DFT results

When a niobium diboride contact on gallium arsenide (110) is calculated with r2SCAN with HSE06 band edges (remark: this method failed a lab check: a barrier's change between two contacts on one III–V crystal; this method failed a lab check: a barrier's change between two nitrides or other such compounds on Si or Ge), the n-type barrier height is 0.347 eV and the p-type barrier height is 0.879 eV.

When In₂MoO₅ (C2/c) is calculated with DFT-HSE06, the total magnetic moment per atom is 0.0 μB per atom.

When Cu₅Ge (R32) is calculated with MACE-MPA-0 (machine-learned potential), the bulk modulus is 126 GPa.

When AgAl₃ (Pmmn) is calculated with DFT-PBEsol, the electron-phonon coupling strength λ is 0.335 and the electronic mean free path ℓ at 300 K is 18.80 nm.

We ran DFT-r2SCAN on NaHf₄N₅ (Immm) and found that its heat of formation is -1.7 eV atom⁻¹.

We ran rVV10 on C4H5IN2O (P-1) (-4.5% biaxial strain in the (010) plane) and found that its V/N is 11 A^3/atom. Measurements on unstrained C4H5IN2O (P-1) find a volume of 12.42 Å³/atom (296 K, diffraction).

We ran r2SCAN + SOC on conduction-band electrons in sulvanite-type copper niobium sulfide and found that its thermopower at 900 K for a doping level of 1e+18 cm⁻³ is -754 uV/K, its thermopower at 900 K for a doping level of 1e+19 cm⁻³ is -556 uV/K, its thermopower at 900 K for a doping level of 1e+20 cm⁻³ is -359 uV/K and its thermopower at 900 K for a doping level of 1e+21 cm⁻³ is -168 uV/K.

When Sn₂HfSiO₈ (C2/m) is calculated with DFT-PBEsol, the effective mass of electrons is 0.30 m_0.